Calculations on InGaN2 [No. 115] with DFT (PBEsol) yield an atomic volume of 13.3 A^3/atom.
Calculations on B2 MgAg with DFT (PBE) yield an atomic volume of 18.5 A^3/atom. In experiments on it, the volume is 18.00 Å³/atom (diffraction).